Computed values

| Crystal | Space group | Case | Functional | Remark | Calculated band gap [eV] | observed |
|---|---|---|---|---|---|---|
| CsDy2Ag3Te5 | Cmcm | - | HSE06 hybrid DFT | 4f levels left out | 1.63 | - |
| Bi2TeO6 | Cmce | - | GW (G₀W₀@r²SCAN) | - | 3.21 | - |
| tetragonal Cs1 Np1 O4 Rb1 | I4mm | - | HSE06 hybrid DFT | - | 3.39 | - |
| tetragonal In1 Pd14 Sb1 | P4/mmm | - | HSE06 hybrid DFT | - | 0.00 | - |
| trigonal Cd2 F9 Sr1 Tl3 | P-3m1 | - | r2SCAN meta-GGA | - | 4.57 | - |
| chalcopyrite silver selenogallate | - | - | G0W0 with spin-orbit coupling | - | 1.46 | band gap = 1.83 eV |
| monoclinic Ni5 Pd2 Pt2 | C2/m | - | HSE06 hybrid DFT | - | 0.00 | - |
| monoclinic Al2 S5 Zn2 | P2₁ | - | r²SCANh | - | 4.38 | - |
| MgRhZn | P-62m | - | optB88-vdW | - | 0.00 | - |
| triclinic Ag1 Al2 Cu1 Te4 | P1 | +1% biaxial strain in the (001) plane | HSE06 hybrid DFT | - | 0.82 | - |
| triclinic Na1 Sb1 Se3 Sr1 | P1 | - | G0W0 with spin-orbit coupling | - | 2.61 | - |
| MgZn4Se5 | P3m1 | - | DD-r²SCANH with spin-orbit coupling | - | 2.88 | - |
| monoclinic As2 Ba1 Ga1 Li1 | C2/m | - | HSE06 hybrid DFT | - | 0.83 | - |
| rhombohedral Mo6 Ni7 | R-3m | +2% uniaxial strain along [1-100] | DFT (PBEsol) | - | 0.00 | - |
| monoclinic ordered In₀.₂₅Ga₀.₇₅As | Pm | on the lattice of InGa3P4 | HSE06 hybrid DFT | - | 1.37 | In0.25Ga0.75As (alloy, F-43m): band gap = 1.18 eV (film, strained on GaAs, optical measurement) |
| Cu3PS4 | Pmn21 | -0.8% biaxial strain in the (001) plane | B3PW91 | - | 2.66 | - |